Laboratory data

When NiFe2O4 (Fd-3m, 56 atoms per cell, X-ray diffraction) is measured, the unit-cell volume is 575.9 Å³.

Researchers measured NiTiO3 (ilmenite type, R-3, hexagonal axes, 30 atoms per cell) and found that its unit-cell volume is 303.7 Å³.

When ErIr4B4 (CeCo4B4 type, P42/nmc, 18 atoms per cell) is measured, the unit-cell volume is 212.9 Å³.

When NbSe3 (P21/m, 24 atoms per cell, diffraction) is measured, the unit-cell volume is 511.2 Å³.

Researchers measured Rb2PbCl6 (Fm-3m, Z = 4, experimental value quoted from earlier work) and found that its unit-cell volume is 1060 Å³.

Researchers measured GeSe2 (I-42d, 12 atoms per cell, powder X-ray diffraction) and found that its unit-cell volume is 318.3 Å³.

When Ba2ZnBi2 (Ibam, 20 atoms per cell, 200 K, diffraction) is measured, the unit-cell volume is 739.3 Å³.

Researchers measured PrSF (P4/nmm, 6 atoms per cell, diffraction) and found that its unit-cell volume is 108.8 Å³.

When Li (bcc, Im-3m, 2 atoms per cell, 298 K) is measured, the unit-cell volume is 43.25 Å³.

Researchers measured Co2NbSn (Fm-3m, Z = 4) and found that its unit-cell volume is 232.8 Å³.

When LiFeAs (tetragonal, P4/nmm, Z = 2) is measured, the unit-cell volume is 90.43 Å³.

When GaSb (cubic, F-43m, 8 atoms per cell) is measured, the unit-cell volume is 227 Å³.